According to r²SCAN, NaPtIrO6 (P-31c) has a calculated band gap of 0.00 eV. According to r²SCAN+rVV10, Rb4Tl3AgBr8 (R-3m) has a calculated band gap of 3.59 eV. Measurements on Al2Ru (Fddd) find a band gap of 0.3 eV (polycrystal, 95% dense, Arrhenius fit of resistivity above 500 K). According to r²SCAN, Al2Ru (P4/mmm) has a calculated band gap of 0.00 eV. According to HSE06, HfNbO4 (P21/c) has a calculated band gap of 1.24 eV. At the HSE06 level, Sc(C2H3O3N2)(OH)F (P21) shows a calculated band gap of 6.09 eV. According to HSE06, Mn(SO4)(SeO3) (P-3) has a calculated band gap of 2.58 eV. At the HSE06 level, Ca2OsBiO6 (R-3) ((0001) in-plane biaxial strain of -3%) shows a calculated band gap of 1.66 eV. According to B1WC, K2Cs2SSe (P4mm) has a calculated band gap of 2.69 eV. At the HSE06 level, Al5O3N3 (Pmm2) shows a calculated band gap of 5.04 eV. According to MS2, PtNi2Si6 (I4/mmm) has a calculated band gap of 0.00 eV. According to HSE06, Cs3Cu2Br5 (Pnma) has a calculated band gap of 3.89 eV. At the r²SCANh level, Hf2RuPdP2 (Ama2) shows a calculated band gap of 1.52 eV. According to DD-PBE0, BaSrCa2O4 (P4/mmm) has a calculated band gap of 4.81 eV. Experiment gives CuRhO2 (3-layer polytype, R-3m) a band gap of 1.9 eV (powder, absorption edge in diffuse reflectance). According to M05-2X, CuRhO2 (P63/mmc) has a calculated band gap of 5.75 eV. According to r²SCAN, InBi (P-6m2) (uniaxial strain ∥ [0001]: -2%) has a calculated band gap of 0.00 eV. At the BEEF-vdW level, TaNbSi3C5 (P3m1) (uniaxial ε_[1-100] = +2%, ε⊥ = 0) shows a calculated band gap of 0.00 eV. At the v2-sregTM level, CrMoF6 (R-3) shows a calculated band gap of 1.21 eV. According to r²SCAN, K2CdPdF6 (Fm-3m) has a calculated band gap of 1.61 eV. At the r²SCAN level, Pd2AgAu8 (C2/m) shows a calculated band gap of 0.00 eV. According to HSE06, Rb2SrMgH6 (Fm-3m) has a calculated band gap of 3.95 eV. As measured, unstrained SrHfO3 (cubic perovskite, Pm-3m) has a band gap of 6.1 eV. At the HSE06 level, SrHfO3 (Cmcm) ((010) in-plane biaxial strain of +1.5%) shows a calculated band gap of 5.50 eV. At the HSE06 level, Cu2AsF6 (C2/c) shows a calculated band gap of 0.00 eV. According to r²SCAN, Ni2VGa (I4/mmm) has a calculated band gap of 0.00 eV. According to PBEsol, Pb2CGe (P63mc) has a calculated band gap of 0.00 eV.